Q: What does r²SCAN+U give for CoF6Mg (space group R-3)?
A: The per-axis rms displacement of Mg atoms from equilibrium at 0 K is 0.052 angstrom, the per-axis rms displacement of Co atoms from equilibrium at 0 K is 0.036 angstrom and the per-axis rms displacement of F atoms from equilibrium at 0 K is 0.061 angstrom.

Q: What does PET-OMat-S (machine-learned potential) give for LaZnGa (space group P63/mmc)?
A: The average volume per atom is 23.5 Å3/atom.

Task: estimate the r²SCAN result for AlCaPd (space group Pnma).
Answer: Pd quadrupolar coupling constant CQ (absolute value) 121 MHz, highest nuclear quadrupole resonance frequency of palladium 33.6 MHz, principal component of the electric field gradient at the aluminum site -1.18 ×10²¹ V/m², electric field gradient asymmetry η at the aluminum nucleus 0.33, Al quadrupolar coupling constant CQ (absolute value) 4.17 MHz and highest nuclear quadrupole resonance frequency of aluminum 1.23 MHz

Q: What does PBEsol+DMFT give for Al4Ni (space group R-3m)?
A: The largest persistent d-electron local moment in the paramagnet is 0.043 Bohr magnetons, the highest instantaneous on-site magnetic moment of the d electrons is 0.941 Bohr magnetons and the quasi-particle mass in units of the bare band mass is 1.080.

Q: What does r²SCAN give for CuNb4S8 (space group P6_3/mmc)?
A: The unscreened Drude plasma energy is 1.80 eV, the lowest principal unscreened plasma frequency is 1.13 eV, the energy of the lowest-lying plasmon is 21.19 eV, the solar absorptance of an opaque sample is 67 %, the T_lum (film thickness 10 nm) is 53 % and the width of the photon-energy range with hyperbolic dispersion is 0.00 eV.

When AsNp (Fm-3m) is measured, the volume is 24.67 Å³/atom (diffraction).
Q: What does r²SCAN give for B2 AsNp?
A: The average volume per atom is 23.0 Å3/atom.

Task: estimate the r²SCAN with HSE06 band edges result for a Cl(O) center in cubic O8Ti3Zn2 (24e (0.11, 0.14, 0.39)) (remark: further charges may be stable).
Answer: zero-phonon line (ZPL) for hole capture at q = 0 3.92 eV, dFC (hole capture, initial charge state 0) 0.74 eV, ⟨ħω⟩ (h⁺ capture, initial q = 0) 71 meV, lower-bound Huang-Rhys factor for capture of a hole by the defect with charge 0 10.4, classical activation energy for non-radiative capture of a hole by the defect with charge 0 3.41 eV and peak photon energy emitted if hole capture by the 0 charge state is radiative 3.18 eV

Q: What does QSGW with the vertex give for IIn (space group Cmcm) (at the r2SCAN+rVV10 geometry)?
A: The calculated band gap Eg is 2.01 eV.